Computed values

Ba2MnAu3Sb4 (P-4m2) by r2SCAN+rVV10 => magnitude of the Mn quadrupole coupling constant 5.45 MHz, highest pure quadrupole resonance frequency of manganese 1.63 MHz
Al4B6O15 (R3), V_O, Wyck. 9b, frac. coords. 0.07 0.68 0.26 by DD-RSH-CAM (remark: further charges may be stable) => transition level (2+/0) above Ev 5.34 eV, transition level (2+/0) below Ec 5.09 eV, transition level (0/2-) above Ev 9.21 eV, transition level (0/2-) below Ec 1.23 eV
Na5CoH8 (Cmmm) by DFT (r2SCAN) => heat of formation -0.26 eV per atom
copper germanium selenide (Cm) by DFT (r2SCAN) => heat of formation -0.23 eV per atom [measured: Cu2GeSe3 (Cc): formation enthalpy = -170 kJ/mol, or -0.3 eV per atom (at 298 K, by electromotive force measurements)]
C4N6 (Cmce) by DFT (r2SCAN) => electronic contribution to the dielectric constant from r2SCAN 2.85
Ti4SnSbN2 (P-6m2) by DFT (r2SCAN) => electric field gradient (EFG) Vzz at tin nuclei -28.6 ×10²¹ V/m², η of the EFG at Sn 0.00, electric field gradient (EFG) Vzz at antimony nuclei -21.1 ×10²¹ V/m², η of the EFG at Sb 0.00, magnitude of the Sb quadrupole coupling constant 277 MHz, highest pure quadrupole resonance frequency of antimony 83.0 MHz
MnPuCl6 (C2/m) by hybrid DFT (HSE06) => size of the largest magnetic moment inside any manganese atomic sphere 4.46 Bohr magnetons, size of the largest magnetic moment inside any plutonium atomic sphere 3.96 Bohr magnetons
hexagonal MoTe2(0001)/CaO2H2(0001) heterointerface by r2SCAN+rVV10 with HSE06 band edges => hole barrier from MoTe2 into CaO2H2 1.22 eV, electron barrier from CaO2H2 into MoTe2 -3.72 eV
WTi2VO8 (P2/m) by CHGNet 0.3.0 (machine-learned potential) => lowest zone-centre optic mode frequency (negative when imaginary) -26.88 cm⁻¹
MgCd2Se3 (Imm2), at 300 K by r2SCAN+rVV10 => κph ∥ a 5.6 W/(m K), κ_lat (b axis) 4.2 W/(m K), lattice thermal conductivity along the c axis 5.0 W/(m K)
LaV3O9 (C222_1), positive charge carriers (holes) by r2SCAN + SOC => (S²σ/τ)_max at room temperature 14 ×10¹⁰ W/(m K² s), (S²σ/τ)_max at T = 600 K 18 ×10¹⁰ W/(m K² s), (S²σ/τ)_max at T = 900 K 17 ×10¹⁰ W/(m K² s)
CoTi2WN5 (Pmn2_1) by DFT (r2SCAN) => ρ_calc 7.60 g/cc, E_coh per atom 6.13 eV per atom
LaTi2Pt2 (I4/mmm) by DFT (r2SCAN) => heat of formation -0.96 eV per atom
Li4PmDy3Se8 (R-3m) by DFT (r2SCAN) => ab-plane hole mass 1.9 m_e, hole effective mass along the c axis 0.35 m_e
Ba2Pt2Al (R-3m) by r2SCAN+rVV10 => d ln μ/d ln V of the magnetic moment μ -3.29, bulk modulus 21.5 GPa
Zn4SSe2Te (R3m) by TASK => calculated band gap 1.79 eV
double perovskite strontium zinc tungstate (P2_1/c) by r2SCAN + SOC => bandgap (r2SCAN, SOC included) 3.33 eV
Rb3ErV2O8 (P-3m1) by TM (remark: not the ground state) => largest atomic spin magnetic moment 2.935 Bohr magnetons
orthorhombic perovskite strontium zirconate (Pnma), P_O (site 2 of 2), x_P = 8.33% by DFT (LDA) (remark: doubtful: the moment doesn't fit the electron count, so bands are partly filled on this k-mesh) => net spin magnetisation per cell 0.873 Bohr magnetons, largest atomic spin magnetic moment 0.273 Bohr magnetons
Gd2Ni2O5 (P4/mmm) by r2SCAN+U shifted to the HSE06 gap => static refractive index n(0) 2.34, high-frequency dielectric constant 5.50, refractive index at 589 nm 2.47, birefringence Δn at long wavelengths 0.089, birefringence (λ = 589 nm) 0.130, absorption threshold for vertical transitions at α = 1 μm⁻¹ 2.76 eV
EuGdAgTe3 (P2_1/m) by r2SCAN+rVV10 => magnetization 0.88 T, spin polarization at EF 100 %
ScInS3 (Cmc2_1), Mg_Sc by r2SCAN+rVV10 with HSE06 band edges => ZPL of the conduction-band-to-defect transition (initial charge state 0) 2.43 eV, relaxation energy for electron capture in charge state 0 0.45 eV, ⟨ħω⟩ (e⁻ capture, initial q = 0) 28 meV, lower-bound estimate of the Huang–Rhys parameter S for electron trapping in charge state 0 16.1, classical electron capture barrier for charge state 0 2.17 eV, peak emission energy Eem for electron capture at charge 0 (if radiative) 1.98 eV
PtSn2S3Se3 (P3m1) by hybrid DFT (HSE06) => calculated band gap 0.89 eV
Sr3(Se2O5)(SeO3)Cl2 (Pnma) by DFT (r2SCAN) => me*[010] 2.9 m_e, a-axis electron effective mass 5.7 m_e